Ba$_{3}$In$_{2}$Sb$_{4}$ (C2/c) was studied in r2SCAN+rVV10, where its formation energy equals -0.93 eV/atom.
Within r2SCAN+rVV10 with HSE06 band edges, trigonal Sm$_{2}$O$_{2}$S(01-11) covered by β-Ba$_{2}$TiO$_{4}$(001) (remark: 4f levels left out) is found to have a valence offset (film less substrate) of -1.03 eV and a conduction offset (film less substrate) of 0.801 eV.
A randomly mixed alloy of (Sc$_{0.25}$Lu$_{0.75}$)$_{2}$O$_{3}$ (Ia-3) was studied in HSE06, where its calculated band gap with spin-orbit coupling equals 5.39 eV.
Within r2SCAN, Sc$_{6}$IrPd$_{5}$ (Cmmm) is found to have an absorption of a small sphere in water (400 to 700 nm) of 29 μm²/μm³ and an absorption of a small sphere in water (700 to 1350 nm) of 6.4 μm²/μm³.
Within r2SCAN, CsHS (P2$_{1}$/m) (under biaxial strain of +1% in the (010) plane) is found to have a volume of 31.5 Å³/atom.
YScAgZn (F-43m) was studied in r2SCAN, where its interband ε2 (3 eV) equals 9.3 and its interband ε2 (5 eV) equals 5.5.
Within r2SCAN+rVV10, a fcc Ag(110)/orthorhombic La$_{2}$TiO$_{5}$(001) stack, fit 2 is found to have a shortest distance across of 2.35 Å and an interface dipole of 1.78 eV.
Within CHGNet 0.3.0+D3(BJ) (machine-learned potential), C$_{4}$H$_{4}$N$_{2}$O$_{3}$ (P-1) (under 6 GPa pressure) is found to have a volume of 7.3 Å³/atom. In the lab, C4H4N2O3 (P-1) at ambient pressure shows a volume of 9.08 Å³/atom (150 K, diffraction).
Within r2SCAN, Na$_{4}$AgTeO$_{6}$ (C2/c) is found to have an electron density of states mass of 6.1 m_e, an effective density of conduction states at 300 K of 3.8e+20 per cm³, a distance to the next conduction band of its spin of 0.04 eV, a distance to the conduction bottom of the other spin of 1.35 eV, a hole mass of 8.4 m_e and a hole density of states mass of 8.4 m_e.
Within r2SCAN+rVV10 shifted to the HSE06 gap, NaTlCdCl$_{6}$ (P-31c) is found to have an onset of direct absorption at 1 per μm of 3.68 eV, a calculated onset above band gap of 0.08 eV, an onset of direct absorption at 10 per μm of 3.89 eV, a direct absorption at 589 nm of 0.00 per μm and an efficiency of an ideal solar cell 0.5 μm thick by direct absorption of 0.6 %.
BaAl$_{2}$Te$_{4}$ (P4/nbm) was studied in r2SCAN+rVV10, where its bulk modulus equals 26 GPa.
Within PBE+D3, K2EuSiSe5 (P21/c) is found to have a formation energy of -1.13 eV/atom.